Computed values

Formula  Symmetry  Case  measured  Functional  Remark  V/N [Å3/atom]
Cr  #229  +1% biaxial strain parallel to (001)  unstrained Cr (Im-3m): volume 11.99 Å³/atom (diffraction)  TPSS  -  11.3
zirconium platinum sulfide (ZrPtS4)  #10  -  -  HSE06+D3  -  20.9
La12Sn3Al  P4/mmm  -  -  DFT-HSE06  -  32.1
Co-Ir-Ni-Ga compound Co2IrNi3Ga2  #115  +1.5% biaxial strain parallel to (001)  -  CHGNet 0.3.0 (machine-learned potential)  doubtful: it relaxed to a cell whose proportions differ from the given one's by over 8%  12.0
Rh-Pd-In compound RhPdIn2  #225  -  -  DFT-PBEsol  -  16.7
Rb3Ce2ScSe6  C2/m  -  -  r2SCAN+rVV10  -  31.0
Nb5Mo  P-3m1  -  -  DFT-r2SCAN  -  17.5
C17H18O3  #2  -  -  r2SCAN+rVV10  -  8.9
Ti6Zr2HfCN2  #8  -  -  DFT-r2SCAN  -  15.3
K3Sr2USe6  C2/m  -  -  r2SCAN+rVV10  -  31.0
Ti9Fe4Ir3Bi2  P4mm  -  -  DFT-r2SCAN  -  16.5
ScCmO3  #62  -  -  DFT-r2SCAN  -  12.8